Formula & Space group & Case & Theory & Remark & low-frequency dielectric constant & measured \\
\hline
CuPt-ordered Ga2AsP & - & - & DFT (r2SCAN) & - & 12 & - \\
KHI2 & I4/mcm, No. 140 & - & r2SCANh & - & 11 & - \\
ZnSe & P3m1, No. 156 & - & DFT-PBEsol & doubtful & 10 & ZnSe (F-43m): static permittivity = 9.1 (unclamped) \\
bixbyite In2O3 & Ia-3 & -1.5% biaxial strain in the (111) plane & DFT-PBEsol & doubtful & 11 & - \\
Cu3PSe3S & Cm, No. 8 & - & DFT (r2SCAN) & - & 14 & - \\
CuPS3 & P42/mnm, No. 136 & +3.6% [001] uniaxial strain & DFT-PBEsol & doubtful & 10 & - \\
LaPO4 & P21/c, No. 14 & - & r2SCAN+D3 & - & 12 & static permittivity = 10.4 (polycrystal, microwave resonance) \\
Au3TaS4 & P-43m, No. 215 & - & DFT-PBEsol & doubtful & 8 & - \\